Calculated properties

According to PBEsol, quasi-harmonic to first order, at constant pressure, Sc2Pt5Be2Al (P4/mbm) has a heat capacity at constant pressure at 300 K by PBEsol of 227 J/(mol K).
According to PBEsol, quasi-harmonic to first order, at constant pressure, with the electrons' part, if any, AlB2-type LuB2 (P6/mmm) has a heat capacity at constant pressure at 300 K by PBEsol of 53.7 J/(mol K).
At the PBEsol, quasi-harmonic to first order, at constant pressure, with the electrons' part, if any level, LiSmCu2P2 (P-3m1) shows a heat capacity at constant pressure at 300 K by PBEsol of 138.6 J/(mol K).
At the PBEsol, quasi-harmonic to first order, at constant pressure, with the electrons' part, if any level, cubic NaZr3N4 (Pm-3m) shows a heat capacity at constant pressure at 300 K by PBEsol of 160.8 J/(mol K).
According to PBEsol, quasi-harmonic to first order, at constant pressure, with the electrons' part, if any, YbCuAs (P63/mmc) has a heat capacity at constant pressure at 300 K by PBEsol of 75.0 J/(mol K).
According to PBEsol, quasi-harmonic to first order, at constant pressure, with the electrons' part, if any, hexagonal Dy2CuP2 (P63/mmc) has a heat capacity at constant pressure at 300 K by PBEsol of 117.0 J/(mol K).
According to PBEsol, quasi-harmonic to first order, at constant pressure, tetragonal SrCd2Si2 (I4/mmm) has a heat capacity at constant pressure at 300 K by PBEsol of 122.0 J/(mol K).
According to PBEsol, quasi-harmonic to first order, at constant pressure, with the electrons' part, if any, hexagonal Ni3InAs (P-6m2) has a heat capacity at constant pressure at 300 K by PBEsol of 123.5 J/(mol K).
According to PBEsol, quasi-harmonic to first order, at constant pressure, with the electrons' part, if any, tetragonal TaPdPt2 (I4/mmm) has a heat capacity at constant pressure at 300 K by PBEsol of 98.8 J/(mol K).
According to PBEsol, quasi-harmonic to first order, at constant pressure, hexagonal Zr3Tc3Si2B (P-62m) has a heat capacity at constant pressure at 300 K by PBEsol of 202.5 J/(mol K).
According to PBEsol, quasi-harmonic to first order, at constant pressure, with the electrons' part, if any, orthorhombic Zn2Ga7P9 (Imm2) has a heat capacity at constant pressure at 300 K by PBEsol of 405 J/(mol K).
At the PBEsol, quasi-harmonic to first order, at constant pressure level, cubic CaScReH6 (F-43m) shows a heat capacity at constant pressure at 300 K by PBEsol of 126.9 J/(mol K).
According to PBEsol, quasi-harmonic to first order, at constant pressure, cubic Au2HfAl (Fm-3m) has a heat capacity at constant pressure at 300 K by PBEsol of 100.0 J/(mol K).
According to PBEsol, quasi-harmonic to first order, at constant pressure, with the electrons' part, if any, hexagonal Mo5Ge3C (P63/mcm) has a heat capacity at constant pressure at 300 K by PBEsol of 206.1 J/(mol K).
At the PBEsol, quasi-harmonic to first order, at constant pressure, with the electrons' part, if any level, rhombohedral Mo6Be2C7 (R-3m) shows a heat capacity at constant pressure at 300 K by PBEsol of 243 J/(mol K).
According to PBEsol, quasi-harmonic to first order, at constant pressure, with the electrons' part, if any, Th3RuPt2Al3 (P-62m) has a heat capacity at constant pressure at 300 K by PBEsol of 220.5 J/(mol K).
At the PBEsol, quasi-harmonic to first order, at constant pressure, with the electrons' part, if any level, cubic Y4PtGa12 (Im-3m) shows a heat capacity at constant pressure at 300 K by PBEsol of 420 J/(mol K).
According to PBEsol, quasi-harmonic to first order, at constant pressure, tetragonal ErTaO4 (I41/amd) has a heat capacity at constant pressure at 300 K by PBEsol of 117.6 J/(mol K).
At the PBEsol, quasi-harmonic to first order, at constant pressure, with the electrons' part, if any level, rock-salt ZrC shows a heat capacity at constant pressure at 300 K by PBEsol of 38.0 J/(mol K). Experimentally, it has a heat capacity of 37.9 J/(mol K) (298 K).
According to PBEsol, quasi-harmonic to first order, at constant pressure, cubic PaHfTc2 (Fm-3m) has a heat capacity at constant pressure at 300 K by PBEsol of 100.4 J/(mol K).
According to PBEsol, quasi-harmonic to first order, at constant pressure, tetragonal Be4B (P4/nmm) has a heat capacity at constant pressure at 300 K by PBEsol of 78.0 J/(mol K).
According to PBEsol, quasi-harmonic to first order, at constant pressure, with the electrons' part, if any, rhombohedral PrCoO3 (R-3c) has a heat capacity at constant pressure at 300 K by PBEsol of 104.5 J/(mol K).
At the PBEsol, quasi-harmonic to first order, at constant pressure level, cubic Ti2WAl (Fm-3m) shows a heat capacity at constant pressure at 300 K by PBEsol of 93.2 J/(mol K).
At the PBEsol, quasi-harmonic to first order, at constant pressure, with the electrons' part, if any level, AuCu3-type TmTl3 shows a heat capacity at constant pressure at 300 K by PBEsol of 104.4 J/(mol K).
At the PBEsol, quasi-harmonic to first order, at constant pressure, with the electrons' part, if any level, orthorhombic Y3Os (Pnma) shows a heat capacity at constant pressure at 300 K by PBEsol of 100.0 J/(mol K).
At the PBEsol, quasi-harmonic to first order, at constant pressure, with the electrons' part, if any level, hexagonal Sc2Re3Al (P63/mmc) shows a heat capacity at constant pressure at 300 K by PBEsol of 142.2 J/(mol K).
At the PBEsol, quasi-harmonic to first order, at constant pressure level, B3 AlP shows a heat capacity at constant pressure at 300 K by PBEsol of 41.4 J/(mol K). Experimentally, it has a heat capacity of 42.14 J/(mol K) (300 K, handbook value).
According to PBEsol, quasi-harmonic to first order, at constant pressure, with the electrons' part, if any, cubic La3Lu (Pm-3m) has a heat capacity at constant pressure at 300 K by PBEsol of 103.2 J/(mol K).
According to PBEsol, quasi-harmonic to first order, at constant pressure, hexagonal Nb4SnB2S (P-6m2) has a heat capacity at constant pressure at 300 K by PBEsol of 165.6 J/(mol K).
According to PBEsol, quasi-harmonic to first order, at constant pressure, hexagonal AgZn3 (P63/mmc) has a heat capacity at constant pressure at 300 K by PBEsol of 102.0 J/(mol K).
At the PBEsol, quasi-harmonic to first order, at constant pressure, with the electrons' part, if any level, cubic ScRu2Al (Fm-3m) shows a heat capacity at constant pressure at 300 K by PBEsol of 96.0 J/(mol K).
At the PBEsol, quasi-harmonic to first order, at constant pressure level, GaAl7 (P4/mmm) shows a heat capacity at constant pressure at 300 K by PBEsol of 194.4 J/(mol K).